Compound & Symmetry & System & Functional & Remark & Volume per atom [A^3/atom] & expt. \\
\hline
orthorhombic AsHgP & No. 51 & 1/1 superlattice & PET-MAD-S 1.6 (machine-learned potential) & doubtful: it relaxed to a cell whose proportions differ from the given one's by over 8% & 24.7 & - \\
CaMgSi & Pnma & - & B3LYP & - & 23.2 & volume = 22.68 Å³/atom (100 K, diffraction) \\
tetragonal B$_{2}$C$_{2}$Lu & No. 127 & - & PET-MAD-S 1.6 (machine-learned potential) & - & 9.8 & volume = 9.76 Å³/atom (diffraction) \\
BeCd3Te4 & Cm & - & PBEsol & - & 30.7 & - \\
orthorhombic CsNaTe$_{3}$V & No. 63 & - & r²SCAN+rVV10 & - & 36.5 & - \\
monoclinic FeNi$_{4}$Pd$_{4}$ & No. 12 & (100)-plane biaxial strain: +2% & PBEsol & - & 12.8 & - \\
rhombohedral Ag$_{2}$CSc$_{2}$ & No. 166 & - & PET-OMat-S (machine-learned potential) & - & 17.7 & - \\
orthorhombic Hf$_{4}$TiZr$_{3}$ & No. 25 & - & r²SCAN & - & 21.9 & - \\
tetragonal Pt$_{3}$Sc$_{5}$ & No. 130 & - & r²SCAN & - & 19.9 & - \\
trigonal AlIn$_{5}$N$_{3}$Sb$_{3}$ & No. 156 & - & r²SCAN & - & 22.7 & - \\
wurtzite SeZn & - & pressure: 4 GPa & PBEsol & - & 21.2 & SeZn (P63mc) at ambient pressure: volume = 22.39 Å³/atom (diffraction) \\
rhombohedral CuMg$_{4}$Rh$_{3}$ & No. 166 & - & PET-OMat-S (machine-learned potential) & - & 15.1 & - \\